Calculated properties

- tetragonal CsNaMnTe2 [I-4m2]: PBEsol+DMFT largest screened d-shell local moment in the paramagnetic phase 4.860 μ_B, max. d-shell μ_inst 4.875 μ_B
- orthorhombic BaMg4Ag(211) [Pmma]: r2SCAN γ_surf 0.64 J m-2
- Nb10C7 [C2/m]: r2SCAN calculated band gap Eg 0.00 eV
- trigonal Cd3ZnSTe3 [P3m1]: r2SCAN crystallographic density Dx 5.480 g/cm3, mean nearest-neighbour distance 2.662 Å, unit-cell edge length a 4.428 Å, c-axis length 14.59 Å, ⟨dNN⟩ (Zn site, 4-fold coordination) 2.679 Å
- cubic CdPd3O4 [Pm-3n]: r2SCAN bulk modulus B 193 GPa
- Tl2Hg3S4 [C2/c], on the r2SCAN+rVV10 structure: HSE06 calculated band gap Eg 2.33 eV; vs measured: optical gap 2.05 eV (at an unstated temperature)
- tetragonal Hf2Pt2InSb [I-42d], hole transport: HSE06 + spin-orbit coupling thermopower at 900 K for a doping level of 1e+18 cm⁻³ 603 uV/K, thermopower at 900 K for a doping level of 1e+19 cm⁻³ 473 uV/K, thermopower at 900 K for a doping level of 1e+20 cm⁻³ 279 uV/K, thermopower at 900 K for a doping level of 1e+21 cm⁻³ 109 uV/K
- DyTcFe [Imma]: r2SCAN heat of formation -0.11 eV/atom
- trigonal Hf2S2SeTe [P3m1], on the lattice of Ti2S2SeTe: r2SCAN+rVV10 mean nearest-neighbour distance 2.593 Å, ⟨dNN⟩ (Hf site, 6-fold coordination) 2.613 Å
- monoclinic Ga2Se5 [C2/m]: rev-vdW-DF2 calculated energy gap of a single layer in vacuum 1.40 eV
- tetragonal HfCuSi2 [P4/nmm]: r2SCAN percentage lattice strain Δa/a at 1% volume dilatation 0.28, percentage lattice strain Δc/c at 1% volume dilatation 0.43
- orthorhombic NaBiPaS4 [Imma]: r2SCAN+rVV10 total magnetic moment per atom 0.00 μB/atom
- graphite (C) [P63/mmc], +1.5% uniaxial strain along [1-100]: LDA reflectance at 589 nm 28.61 %, index of refraction n for 589 nm light 2.607, imaginary part of the refractive index at 589 nm 1.264, index of refraction n for 193 nm light 0.919, imaginary part of the refractive index at 193 nm 0.443; vs measured: unstrained C (graphite, P63/mmc): refractive index 2.52 (at 550 nm, ellipsometry)
- BaMg4Ge2Si [P4/mmm]: r2SCAN Re εr at 633 nm wavelength 21, imaginary part of the dielectric function at 633 nm 16
- monoclinic K2InP2S7 [C2/m]: r2SCAN and r2SCAN+rVV10 total (electronic + ionic) dielectric constant 7.9
- La6Al2GeS14 [P3], holes: r2SCAN + spin-orbit coupling thermopower at 600 K for a doping level of 1e+18 cm⁻³ 616 uV/K, thermopower at 600 K for a doping level of 1e+19 cm⁻³ 419 uV/K, thermopower at 600 K for a doping level of 1e+20 cm⁻³ 232 uV/K, thermopower at 600 K for a doping level of 1e+21 cm⁻³ 87 uV/K
- monoclinic PtSnS4 [C2/m], n-type conduction: r2SCAN + spin-orbit coupling peak τ-scaled power factor σS²/τ at 300 K 30 ×10¹⁰ W/(m K² s), peak τ-scaled power factor σS²/τ at 600 K 61 ×10¹⁰ W/(m K² s), peak τ-scaled power factor σS²/τ at 900 K 76 ×10¹⁰ W/(m K² s)
- Ba4In2Se5 [R-3m]: r2SCAN calculated band gap Eg 1.30 eV
- monoclinic Ba4Bi2O [P21/m], n-type conduction: HSE06 + spin-orbit coupling thermopower at 300 K for a doping level of 1e+18 cm⁻³ -259 uV/K, thermopower at 300 K for a doping level of 1e+19 cm⁻³ -105 uV/K, thermopower at 300 K for a doping level of 1e+20 cm⁻³ -60 uV/K, thermopower at 300 K for a doping level of 1e+21 cm⁻³ -13 uV/K
- Hf0.46Al0.44La0.05Si0.05O1.76 glass: r2SCAN+rVV10 (remark: a learned potential made the glass) vibrational specific heat (harmonic, T = 100 K) 0.138 J/g·K, vibrational specific heat (harmonic, T = 150 K) 0.215 J/g·K, vibrational specific heat (harmonic, T = 200 K) 0.281 J/g·K, vibrational specific heat (harmonic, T = 250 K) 0.332 J/g·K, vibrational specific heat (harmonic, T = 300 K) 0.372 J/g·K, vibrational specific heat (harmonic, T = 400 K) 0.424 J/g·K
- double perovskite Ca2MgWO6, Mg vacancy hopping, ion charge: 2, path: the easiest: HSE06 on a learned potential's paths diffusion barrier 5.53 eV
- Bi3In4S10 [P-1], S vacancy, site 2i at 0.37 0.52 0.9: r2SCAN with HSE06 band edges (remark: further charges may be stable) ZPL (h⁺ capture at q = +3) 0.82 eV, Franck–Condon shift for hole capture at charge +3 0.88 eV, mean phonon energy Eph for capture of a hole by the +3 charge state 12 meV, lower bound on the Huang–Rhys factor S for hole capture in charge state +3 73.0, classical barrier ΔEb for non-radiative hole capture in the +3 charge state 0.00 eV
- cubic K2NiF6 [Fm-3m]: r2SCAN crystallographic density Dx 3.22 g/cm3, energy relative to competing phases -76 meV atom⁻¹, E_coh 3.76 eV/atom
- HfNiCuSi2 [I-4m2]: r2SCAN wavelength at the reflectance minimum 740 nm, R_min at the reflectivity dip 47 %